First-principles data

Mo3Si4 (space group I4/mmm, tetragonal) / r²SCAN / modulus of rigidity: 176 GPa / Young's modulus E: 420 GPa
Ta2O3 (space group R-3, rhombohedral) / r2SCAN+rVV10 / modulus of rigidity: 76 GPa / Young's modulus E: 199 GPa
TlIn7Te4Se16 (space group I-4) / r2SCAN+rVV10 / modulus of rigidity: 18 GPa / Young's modulus E: 43 GPa
Sr2GeAs2 (space group P21/c, monoclinic) / r2SCAN+rVV10 / modulus of rigidity: 28.8 GPa / Young's modulus E: 70.8 GPa / Poisson's ratio (μ): 0.23 / ρ: 4.82 g/cm3 / B: 43.6 GPa / AU: 0.56
Y3RuCu2 (space group P4/mmm, tetragonal) / r²SCAN / modulus of rigidity: 40.9 GPa / Young's modulus E: 106 GPa / Poisson's ratio (μ): 0.29 / ρ: 6.71 g/cm3 / B: 85.5 GPa / AU: 0.09
Tl2CdSiTe4 (space group I-42m, tetragonal) / r²SCAN / modulus of rigidity: 11 GPa / Young's modulus E: 29 GPa
SrGe2O5 (space group Pbam, orthorhombic) / r²SCAN / modulus of rigidity: 82 GPa / Young's modulus E: 210 GPa
SrMgAg5 (space group I-4m2, tetragonal) / r²SCAN / modulus of rigidity: 22.4 GPa / Young's modulus E: 60.4 GPa / Poisson's ratio (μ): 0.35 / ρ: 7.47 g/cm3 / B: 65.8 GPa / AU: 0.48
NaAc3GeTe3 (space group Pm-3m, cubic) / r2SCAN+rVV10 / modulus of rigidity: 28 GPa / Young's modulus E: 70 GPa
Sm2Mn3Sb4S12 (space group P-1, triclinic) / r²SCAN / modulus of rigidity: 25.9 GPa / Young's modulus E: 64.9 GPa / Poisson's ratio (μ): 0.25 / ρ: 4.78 g/cm3 / B: 42.4 GPa / AU: 0.45
CoPdZn6 (space group P4/mmm, tetragonal) / r²SCAN / modulus of rigidity: 46.4 GPa / Young's modulus E: 124 GPa / Poisson's ratio (μ): 0.34 / ρ: 8.67 g/cm3 / B: 126 GPa / AU: 2.8
LiAsF6·3H2O (space group P63mc, hexagonal) / r2SCAN+rVV10 / modulus of rigidity: 12.8 GPa / Young's modulus E: 32.7 GPa / Poisson's ratio (μ): 0.27 / ρ: 2.65 g/cm3 / B: 22.9 GPa / AU: 0.38
BaNiGa (space group P213, cubic) / r²SCAN / modulus of rigidity: 12.5 GPa / Young's modulus E: 34.7 GPa / Poisson's ratio (μ): 0.38 / ρ: 5.98 g/cm3 / B: 49.9 GPa / AU: 0.01
chalcopyrite-type ZnSnSb2 / r2SCAN+rVV10 / modulus of rigidity: 27.2 GPa / Young's modulus E: 69.0 GPa / Poisson's ratio (μ): 0.27 / ρ: 5.72 g/cm3 / B: 50.1 GPa / AU: 0.56 [experiment: density = 5.752 g/cm³ (chalcopyrite, X-ray), bulk modulus = 52.6 GPa (polycrystal, from pulse-echo speeds of sound extrapolated to zero porosity)]
NbFeRuAl (space group F-43m) / r²SCAN / modulus of rigidity: 135 GPa / Young's modulus E: 341 GPa / Poisson's ratio (μ): 0.26 / ρ: 8.38 g/cm3 / B: 235 GPa / AU: 0.00
YAu5 (space group F-43m, cubic) / r²SCAN / modulus of rigidity: 27.6 GPa / Young's modulus E: 77.3 GPa / Poisson's ratio (μ): 0.40 / ρ: 15.3 g/cm3 / B: 132 GPa / AU: 0.04